With r2SCAN meta-GGA, we obtain for orthorhombic CaMg2Ni (Cmcm, No. 63) a second-order elastic constant C11 of 61.3 GPa, a second-order elastic constant C12 of 33.6 GPa, a second-order elastic constant C13 of 42.6 GPa, a second-order elastic constant C22 of 56.4 GPa, a second-order elastic constant C23 of 27.7 GPa and a second-order elastic constant C33 of 75.4 GPa. Calculations on hexagonal BaSrAs2 (P-62m, No. 189) with r2SCAN+rVV10 and r2SCAN yield a max. thickness-shear k² of 0.0 %, a maximum effective transverse piezoelectric stress constant of a clamped thin film of 0.04 C/m² and a largest energy harvesting figure of merit e31,f²/ε of 0.02 GPa. In experiments on unstrained MoNi4 (I4/m), the volume is 11.66 Å³/atom (diffraction). With DFT (PBEsol), we obtain for D1a MoNi4 ((110) in-plane biaxial strain of -1%) a mean atomic volume of 11.1 Å³/atom. With r2SCAN+U, we obtain for tetragonal Ba2LaFe3O8 (P4/mmm, No. 123) a hull distance of 3 meV/atom and a density of 6.21 g/cm3. Calculations on the 119Sn nuclear gamma resonance (NGR) spectrum of tetragonal CoCuSn4 (P4/mmm, No. 123) with r2SCAN meta-GGA yield a Sn isomer shift relative to CaSnO3 or SnO2 of 2.04 mm/s, a quadrupole splitting ΔEQ of Sn of 0.68 mm/s, a tin electric field gradient (Vzz) of -7.29 ×10²¹ V/m² and a quadrupole asymmetry parameter for tin of 0.91. Calculations on tetragonal CuAuZn2 (P4/mmm, No. 123) with r2SCAN meta-GGA (remark: metallic, and in good metals electrons carry most of the heat) yield a bulk-to-shear modulus ratio of 3.66, a longitudinal sound velocity of 3.99 km/s, a transverse acoustic velocity of 1.79 km/s, a mean acoustic wave velocity of 2.01 km/s, a TD of 248 K and a minimum lattice contribution to the thermal conductivity of 0.72 W/(m·K). With N12, we obtain for Sb3GaN2As2 (Cmm2) a calculated band-gap energy of 0.00 eV. With r2SCAN meta-GGA, we obtain for cubic Cu13TiSb3S16 (P-43n, No. 218) a mean Bader effective charge QB of Cu of 0.54 e, a mean Bader effective charge QB of Ti of 1.64 e, a mean Bader effective charge QB of Sb of 1.45 e and a mean Bader effective charge QB of S of -0.81 e. Calculations on cubic EuC10 (Im-3, No. 204) with r2SCAN meta-GGA yield a heat of formation of 0.19 eV atom⁻¹. With r2SCAN meta-GGA, we obtain for orthorhombic Y2IrAgGa4 (Amm2, No. 38) a Fermi-level density of states g(EF) in the presence of SOC of 0.38 per eV per atom. Calculations on tetragonal Zr4NbTe4 (I4/m, No. 87) with r2SCAN meta-GGA yield a heat of formation of -0.93 eV atom⁻¹. With r2SCAN+rVV10, we obtain for face-centered cubic Rh(110)/cubic ZnS(110) (remark: this method failed a lab check: work of separation) a work of separation of 2.38 J/m². With r2SCAN meta-GGA, we obtain for a neutral missing platinum atom (site 1 of 4) in tetragonal Pt9Zn2In (P4/mmm, No. 123) (24-site supercell) a DOS near EF (about ±0.4 eV) of 0.749 states/eV per atom. With DFT-LDA, we obtain for NiAs-type PtSn (under biaxial strain of +1.5% in the (0001) plane, other dimensions fixed) a DOS near EF (about ±0.2 eV) of 0.394 states/eV per atom and a Fermi velocity averaged over the Fermi surface of 9.290 10⁵ m/s. With r2SCAN meta-GGA, we obtain for cubic Y6Zn23C (Fm-3m, No. 225) an average Bader volume per Y atom of 15.5 Å^3, an average Bader volume per Zn atom of 16.6 Å^3 and an average Bader volume per C atom of 18.4 Å^3. Calculations on monoclinic Rb2Cd3O4 (C2/c, No. 15) with r2SCAN meta-GGA yield a rubidium electric field gradient (Vzz) of -5.20 ×10²¹ V/m², a quadrupole asymmetry parameter for rubidium of 0.87, a Rb quadrupolar coupling magnitude of 16.8 MHz and a frequency of the uppermost Rb NQR line of 9.40 MHz. Calculations on Ag5Al3 (C2/m) with r2SCAN meta-GGA yield an electron-phonon interaction constant λel-ph of 0.28, a share of the total EPC constant due to the three lowest-frequency phonon branches of 25 %, a superconducting critical temperature Tc of 0.00 K, an anisotropic superconducting transition temperature of 0.00 K, a phonon-enhanced Sommerfeld coefficient of 5.7 mJ/(K² mol of formula units) and a N_↑(EF) + N_↓(EF) of 0.24 per eV per atom. Calculations on orthorhombic Zr3TiRu4 (Pmmm, No. 47) with r2SCAN meta-GGA yield a second-order elastic constant C44 of 131 GPa, a second-order elastic constant C55 of 73.0 GPa and a second-order elastic constant C66 of 73.8 GPa. With r2SCAN meta-GGA, we obtain for BaMg2S3 (Immm) a bulk modulus B0 of 58 GPa. With r2SCAN meta-GGA, we obtain for indium incorporated on the vanadium sublattice in rhombohedral BaVF6 (R-3m, No. 166) (12.5% In-doped) a total spin moment per cell of 6 Bohr magnetons and a maximum spin magnetic moment on a single atom of 0.733 Bohr magnetons. Calculations on cubic TaNbMoFe (F-43m, No. 216) with r2SCAN meta-GGA yield a NN Nb–Fe separation of 2.72 Å, a NN Nb–Mo separation of 2.72 Å and a NN Ta–Mo separation of 2.72 Å. Calculations on trigonal SrMgAu2Si2 (P-3m1, No. 164) (cell parameters taken from SrMgCu2Si2) with r2SCAN meta-GGA yield a calculated band-gap energy of 0.00 eV. With r2SCAN meta-GGA, we obtain for tetragonal K4WO5 (I4, No. 79) a heat of formation of -2.11 eV atom⁻¹. With r2SCAN meta-GGA, we obtain for hexagonal Y4InC2Bi (P-6m2, No. 187) an orbital-resolved DOS at EF for Y 4d (eV⁻¹ per Y atom) of 0.29, an orbital-resolved DOS at EF for In 5s (eV⁻¹ per In atom) of 0.045, an orbital-resolved DOS at EF for In 5p (eV⁻¹ per In atom) of 0.32, an orbital-resolved DOS at EF for C 2p (eV⁻¹ per C atom) of 0.018, an orbital-resolved DOS at EF for Bi 6s (eV⁻¹ per Bi atom) of 0.012 and an orbital-resolved DOS at EF for Bi 6p (eV⁻¹ per Bi atom) of 0.34.